Computed values

[r²SCAN] tetragonal Pd₄CuAgAu₂ (P4/mmm, tetragonal): reflectance at 450 nm = 51 %, reflectance at 550 nm = 58 %, reflectance at 633 nm = 62 %, reflectance at 650 nm = 62 %
[HSE06+D3] rhombohedral ordered Mg₀.₅Cd₀.₅Te (R3m, rhombohedral): computed smallest direct band-gap energy Eg,dir = 2.34 eV, computed band gap with SOC = 2.05 eV, density ρ = 4.95 g/cc, E_hull (compound itself excluded from the hull) = 37 meV per atom
[r²SCAN] Zr2FeCo2 (Immm): G = 43.7 GPa, Young modulus = 119 GPa, Poisson's coefficient ν = 0.36, density ρ = 7.58 g/cc, bulk modulus of elasticity = 144 GPa, universal anisotropy index A^U = 0.39
[TPSS] cubic Cs₂LiInCl₆ (Fm3̄m, cubic), at 1 GPa: mean atomic volume = 27 Å³/atom; vs expt.: Cs2LiInCl6 (R-3m) at ambient pressure: volume = 28.02 Å³/atom (diffraction)
[r2SCAN with HSE06 band edges] orthorhombic CaCo₂O₄ (Pnma, orthorhombic), C replacing O, site 4c at 0.3 0.25 0.85 (remark: further charges may be stable): no-phonon line energy for hole trapping by the defect in charge state -1 = 2.63 eV, relaxation energy for hole capture in charge state -1 = 0.43 eV, average phonon energy for hole capture in charge state -1 = 64 meV, lower bound to the Huang-Rhys S factor for hole capture at a centre in charge state -1 = 6.8, classical NMP hole-capture barrier (initial charge state -1) = 2.82 eV, photoluminescence peak energy for radiative recombination of a valence-band hole with the defect in charge state -1 = 2.20 eV
[r²SCAN] ZrNiGe2 (P4/nmm): computed VBM–CBM gap = 0.0 eV
[r2SCAN with spin–orbit coupling] monoclinic strontium hexahydroxozincate (Sr₂Zn(OH)₆) (P2₁/c, monoclinic), n-type carriers: S at carrier concentration 1e+18 cm⁻³ and T = 300 K = -379 μV K⁻¹, S at carrier concentration 1e+19 cm⁻³ and T = 300 K = -191 μV K⁻¹, S at carrier concentration 1e+20 cm⁻³ and T = 300 K = -58 μV K⁻¹
[r²SCAN] monoclinic SrInF₅ (C2/c, monoclinic): elastic tensor component C44 = 27.1 GPa, elastic tensor component C55 = 47.3 GPa, elastic tensor component C66 = 11.2 GPa, elastic tensor component C15 = 49.6 GPa, elastic tensor component C25 = -18.1 GPa, elastic tensor component C35 = -20.0 GPa
[GGA-PBEsol] orthorhombic B₂PAs (Pmc2₁, orthorhombic), +2.4% biaxial strain in the (001) plane: mean atomic volume = 13 Å³/atom
[r2SCAN+D3(BJ)-ATM+SOC] tetragonal ZrVSn (I4/mmm, tetragonal): density of states within about 0.4 eV of the Fermi energy = 0.646 states/eV per atom
[r²SCAN] C14 Laves phase ZrRe₂: resistivity ρ at 300 K = 65 micro-ohm cm
[GGA-PBEsol] Ni3Pt (Pmmm): electronic mean free path λ at room temperature weighted by contribution to the current = 38 nm, spin polarisation of the current towards the majority spin = 73 %
[r²SCAN] orthorhombic YRuB₄ (Pbam, orthorhombic): elastic tensor component C44 = 174 GPa, elastic tensor component C55 = 182 GPa, elastic tensor component C66 = 225 GPa
[r²SCAN] Ti8ON4 (P-4m2): surface energy of the most stable facet and termination = 1.48 J m-2, WF of the most easily formed facet in its most stable termination = 2.88 eV
[r2SCAN+rVV10] monoclinic Cs₂U₂SnTe₆ (C2/m, monoclinic): energy above hull (E_hull) = 20 meV per atom, E_coh per atom = 3.92 eV/atom, density ρ = 5.73 g/cc
[r2SCAN+U] cubic zinc chromite (ZnCr₂O₄) (Fd3̄m, cubic): density ρ = 5.36 g/cc, E_hull (compound itself excluded from the hull) = -66 meV per atom; vs expt.: density = 5.29 g/cm³ (298 K)
[r²SCAN] hexagonal Ti₃Mn₃SiAs₂ (P6̄2m, hexagonal): real dielectric function ε1(633 nm) = 0.71, imaginary part of the dielectric function at 633 nm = 27
[HSE] alpha-AuTi₃: density of states within about 0.2 eV of the Fermi energy = 1.074 states/eV per atom, average Fermi velocity = 2.427 10⁵ m/s
[r²SCAN] tetragonal Pd₅AgAu₄ (P4/mmm, tetragonal): reflectance at 450 nm = 50 %, reflectance at 550 nm = 56 %, reflectance at 633 nm = 60 %, reflectance at 650 nm = 61 %
[HSE] orthorhombic Pt₂NiGe (Fmmm, orthorhombic): computed VBM–CBM gap = 0.0 eV
[HSE] triclinic C₁₄H₁₀O₂N₄ (P1̄, triclinic): computed smallest direct band-gap energy Eg,dir = 4.12 eV, computed band gap with SOC = 3.98 eV
[r²SCAN] triclinic TlBaLaSi₃O₉ (0 1 0) (P1̄, triclinic): surface ionization energy = 5.5 eV
[r²SCAN] PuAl3 (R-3m): formation enthalpy = -0.4 eV/atom; vs expt.: formation enthalpy = -180.7 kJ/mol (9-layer polytype, solution calorimetry)
[PET-OMAD-S (machine-learned potential)] monoclinic Ba₂Zn₂Al (C2/m, monoclinic), Au replacing Zn (9-fold site), 1 in 12: substitutional energy = -1.0 eV
[r²SCAN] trigonal LuCuSeS (P3m1, trigonal): Cu quadrupolar coupling constant CQ (absolute value) = 9.83 MHz, frequency of the uppermost Cu NQR line = 4.92 MHz, electric field gradient Vzz at Se = -8.80 ×10²¹ V/m², selenium electric field gradient (EFG) asymmetry parameter = 0.00, electric field gradient Vzz at S = 3.01 ×10²¹ V/m², sulfur electric field gradient (EFG) asymmetry parameter = 0.00
[r²SCAN] ScCoGa3 (Pm-3m): ωp = 2.54 eV, √⟨v_F²⟩ = 3.17 ×10⁵ m/s, ρ0λ product = 27.0 ×10⁻¹⁶ Ω m², spin polarization of the current = -29 %
[GGA-PBEsol] Ru2Co3Ag (P4/mmm) (remark: doubtful; without LO-TO splitting): highest phonon wavenumber at q = 0 (without LO–TO splitting) = 266 cm^-1
[r2SCAN+rVV10 with HSE06 band edges] MgO(100) (Fm3̄m)/AgGaTe₂(101) (I4̄2d) heterostructure: barrier height for holes going from MgO to AgGaTe₂ = -1.64 eV, barrier height for electrons going from AgGaTe₂ to MgO = 3.99 eV
[LDA] monoclinic Sn₂ZrF₈ (C2/m, monoclinic): computed lowest direct bandgap = 3.596 eV
[r²SCAN] monoclinic Pm₂ScRhO₆ (P2₁/c, monoclinic): mean atomic volume = 12 Å³/atom
[GGA-PBEsol] orthorhombic K₂Ni₃Se₄ (0 1 0) (Fddd, orthorhombic), 5.2 Å film: workfunction = 3.4 eV
[r²SCAN] trigonal Ac₃Ga₅SiO₁₄ (P3, trigonal): Bader volume averaged over Ga sites = 8.0 Å3, Bader volume averaged over Ac sites = 21.9 Å3, Bader volume averaged over Si sites = 2.9 Å3, Bader volume averaged over O sites = 14.3 Å3